1. LuNiO3 in R3: r²SCAN+U largest atomic moment 1.48 μB, magnetisation 0.22 T, lead of parallel spins over the best other order 27 meV per magnetic atom; vs experimental value: LuNiO3 (monoclinic P21/n, P21/c): ordered moment 0.7 μB (for Ni, smaller-moment Ni site, charge-ordered)
2. B20 CoSi in P213, +1.2% biaxial strain in the (001) plane: DFT (PBEsol) lowest optical phonon at the zone centre (negative if imaginary) 191.9 cm⁻¹
3. LaGeAsO6 in P312, temperature: 300, grain: 20: DFT (r2SCAN) lattice thermal conductivity in its best direction at 300 K by the Boltzmann equation in r2SCAN 11.29 W/(m K), mean lattice thermal conductivity with one isotope of each element at 300 K by the Boltzmann equation in r2SCAN 10.15 W/(m K), share of the heat-carrying phonons' scattering that is by four-phonon collisions at 300 K by the Boltzmann equation in r2SCAN 4 %, free path beyond which half of the heat is carried at 300 K by the Boltzmann equation in r2SCAN 23.4 nm
4. rock-salt BaSe: DFT (PBEsol) bulk modulus 40 GPa; vs experimental value: bulk modulus 41.5 GPa
5. half-Heusler LuNiSb: DFT (r2SCAN) net moment 0.00 μB/atom
6. Sr2Ru2Rh3B4 in Fmmm: r²SCAN with the coupling to phonons Sommerfeld coefficient γ in r2SCAN 17.21 mJ/(mol K²)
7. ZrCu2As2 in P-3m1: DFT (r2SCAN) energy of formation -0.58 eV/atom
8. AlHfC2 in P-6m2: PET-OMat-S (machine-learned potential) volume 13.4 Å³/atom
9. WMoTe4 in Cm, sheet, 2 layers: PBE0@PBE theoretical band gap 2.15 eV
10. Mg3ZnO4 in P4/mmm: DFT (PBEsol) shear modulus (Hill average) 109.1 GPa, Young's modulus (Hill average) 268.3 GPa, elastic constant C11 321.4 GPa, elastic constant C12 64.94 GPa, elastic constant C13 107.1 GPa
11. alpha-MoB2 in P6/mmm, (10-11) surface, 10.2 Å film: DFT-LDA work function 5.21 eV
12. Al2BAs3 in P3m1, shear strain of +1.2% between the [1-100] and [0001] directions: PET-MAD-S 1.6 (machine-learned potential) energy relative to the unstrained cell 0.290 meV/atom, shear stress 0.485 GPa
13. CsAu in Pnma: r²SCAN+rVV10 energy above competing phases -26 meV/atom
14. CoCr2N3 in P3m1: DFT (r2SCAN) theoretical band gap 0.00 eV
15. h-ZrRuAs: DFT (PBEsol) London penetration depth without defects 102 nm, coherence length without defects 8 nm, spread of the superconducting gap over the Fermi surface 29 %, depairing current density without defects 118 MA/cm²
16. LaCu5PO in P4/nmm: r²SCAN+rVV10, from the Fermi surface mean plasma frequency 3.71 eV
17. Co2NiZn in Pmma: DFT (r2SCAN) (remark: the magnetic order is undecided) net moment 0.95 μB/atom
18. wurtzite InP in P63mc, (11-20) facet, t_film = 4.2 Å: DFT (r2SCAN) theoretical band gap 2.29 eV; vs experimental value: InP (P63mc): band gap 1.42 eV (nanostructure, 300 K, photoluminescence)
19. LiGa2Al2 in I4/mmm: DFT (r2SCAN) energy of formation -0.10 eV/atom
20. ZnSe in P63/mmc: TPSS (remark: doubtful: it includes the strain energy of another functional's geometry) energy relative to the zinc blende structure 252.0 meV/atom
21. LiBa2NpO6 in Fm-3m: HSE06 with spin-orbit coupling excess of the least direct gap over the band gap with spin-orbit coupling in HSE06 0.01 eV
22. RbCuMnS2 in I-4m2: vdW-DF-cx theoretical band gap 1.31 eV
23. Rh2GaPb in P63/mmc: DFT (r2SCAN) density 11.53 g/cm³, cohesive energy 4.47 eV/atom, states at Fermi level 0.28 per eV per atom
24. wurtzite-derived ZnSiN2: DFT-LDA density 5.016 g/cm³, mean distance to the nearest neighbour 1.803 Å, lattice constant a 5.207 Å, lattice constant b 6.186 Å, lattice constant c 4.995 Å, mean distance from Si to its 4 nearest neighbours 1.743 Å; vs experimental value: a = 5.246, b = 6.28, c = 5.022 Å (powder XRD, on the paper's own axes)
25. InGaO3 in R3c: hybrid DFT (HSE06) theoretical least direct gap 3.50 eV; vs experimental value: InGaO3 (β-Ga2O3 type, C2/m): band gap 3.3 eV (approximate)
26. Ta3NbC4 in Cmmm: DFT (PBEsol) elastic Debye temperature 619.0 K
27. LiMg in P-6m2: DFT (PBEsol) elastic constant C33 55.54 GPa, elastic constant C44 9.69 GPa, Poisson's ratio (Hill average) 0.339, longitudinal speed of sound in a polycrystal 5.530 km/s, transverse speed of sound in a polycrystal 2.727 km/s, elastic Debye temperature 330.6 K
28. Fe2Ga7N9 in P31m: r²SCAN+rVV10 volume 11.3 Å³/atom
29. CaNi4In in F-43m: DFT (r2SCAN) (remark: the magnetic order is undecided) largest atomic moment 0.20 μB, magnetisation 0.09 T, size of the spin polarisation at Fermi level 17 %, lead of parallel spins over the best other order 1 meV per magnetic atom
30. stannite-type Cu2ZnGeS4: DFT (PBEsol) shear modulus (Hill average) 35.85 GPa, Young's modulus (Hill average) 94.40 GPa, elastic constant C11 115.0 GPa, elastic constant C12 71.37 GPa, elastic constant C13 71.04 GPa
31. GeOsS in Pmn21: DFT (PBEsol) volume 15.8 Å³/atom
32. YNi2Zn in Fm-3m: DFT (r2SCAN) volume 15.2 Å³/atom